{"compound": "tetragonal HfZn6Ba6S14", "space_group": "I4/mcm", "method": "HSE06", "calculated bandgap [eV]": 3.01}
{"compound": "orthorhombic zinc selenite", "space_group": "Pnma", "method": "HSE06", "calculated bandgap [eV]": 5.15}
{"compound": "trigonal Re2PbO6", "space_group": "P-31m", "method": "r2SCAN", "calculated bandgap [eV]": 0.00}
{"compound": "trigonal Al2InP2Sb", "space_group": "P3m1", "system": "+3.6% (0001) biaxial strain", "method": "HSE06", "calculated bandgap [eV]": 0.32}
{"compound": "N", "space_group": "P-1", "method": "DSH", "calculated bandgap [eV]": 14.80, "measured": "N2 (Pa-3): optical gap = 8.5 eV (film, 6 K, VUV absorption)"}
{"compound": "hexagonal PbFe3Si2", "space_group": "P6/mmm", "method": "r2SCAN", "calculated bandgap [eV]": 0.00}
{"compound": "tetragonal Ga2CoRh4Mg", "space_group": "P4/mmm", "method": "HSE06", "calculated bandgap [eV]": 0.00}
{"compound": "orthorhombic Co5Nb", "space_group": "Cmmm", "method": "HSE12s", "remark": "doubtful: the cell isn't fully relaxed", "calculated bandgap [eV]": 0.00}
{"compound": "rhombohedral RhCsF6", "space_group": "R-3", "method": "HSE06", "calculated bandgap [eV]": 2.01}
{"compound": "orthorhombic InBiTe", "space_group": "Pnma", "method": "G0W0 with spin-orbit coupling", "calculated bandgap [eV]": 0.51}
{"compound": "Cs4TlSbCl12", "space_group": "I41/amd", "method": "HSE06", "calculated bandgap [eV]": 1.93}
{"compound": "monoclinic C4H12CuN2O6", "space_group": "C2/c", "method": "r2SCAN+rVV10", "calculated bandgap [eV]": 1.88}